Calculations on Pd5Ag4Zn intermetallic in P4/mmm, tetragonal with r²SCAN yield an energy above hull of 13 meV/atom, a cohesive energy of 3.53 eV/atom, a states at Fermi level of 0.33 per eV per atom, an unenhanced Sommerfeld coefficient of 7.7 mJ/(mol K²) and a density of 10.94 g/cm³. Calculations on Zr5AgSn3 intermetallic in P6_3/mcm, hexagonal with r²SCAN yield an energy above hull of 13 meV/atom, a cohesive energy of 5.12 eV/atom, a states at Fermi level of 0.69 per eV per atom, an unenhanced Sommerfeld coefficient of 14.58 mJ/(mol K²), a density of 7.81 g/cm³ and a formation energy with spin-orbit coupling of -0.551 eV/atom. Calculations on rubidium tantalum sulfide (Rb2Ta3S6) in Cmc2_1, orthorhombic with r²SCAN yield an energy above hull of 0.0 meV/atom, a cohesive energy of 5.32 eV/atom, a states at Fermi level of 0.29 per eV per atom, an unenhanced Sommerfeld coefficient of 7.5 mJ/(mol K²), a density of 6.11 g/cm³ and a formation energy with spin-orbit coupling of -1.397 eV/atom. With PBEsol+DMFT, we obtain for lanthanum cobalt germanide (LaCoGe3) in I4mm, tetragonal an electronic heat capacity coefficient γ of 4.785 mJ/(mol K²). Experiment gives it a Sommerfeld coefficient of 4.4 mJ/(mol K²). Calculations on Ti2NbCu12 intermetallic in I4/m, tetragonal with PBEsol+DMFT yield an electronic heat capacity coefficient γ of 27.66 mJ/(mol K²). With PBEsol+DMFT, we obtain for Co3Ni5 intermetallic in Pmm2, orthorhombic an electronic heat capacity coefficient γ of 147.28 mJ/(mol K²). With r²SCAN, we obtain for Mg4Ag2In5 intermetallic in P2/m, monoclinic an energy above hull of 0.0 meV/atom, a cohesive energy of 2.37 eV/atom, a states at Fermi level of 0.31 per eV per atom, an unenhanced Sommerfeld coefficient of 7.9 mJ/(mol K²) and a density of 6.13 g/cm³. Calculations on silica (SiO2) in Ama2, orthorhombic with r²SCAN yield a lowest optical phonon at the zone centre (negative if imaginary) of 30.99 cm⁻¹, a mean Grüneisen parameter at 300 K of 0.757, a heat capacity at constant pressure at 300 K of 44.73 J/(mol K) and an entropy at 298.15 K of 45.72 J/(mol K). Experimentally, SiO2 (amorphous) has a heat capacity of 43.8 J/(mol K) (273 to 373 K). Experimentally, SiO2 (quartz, P3121) has a Grüneisen parameter of 0.667 (thermal Grüneisen parameter) and a standard entropy of 41.84 J/(mol K) (298.15 K).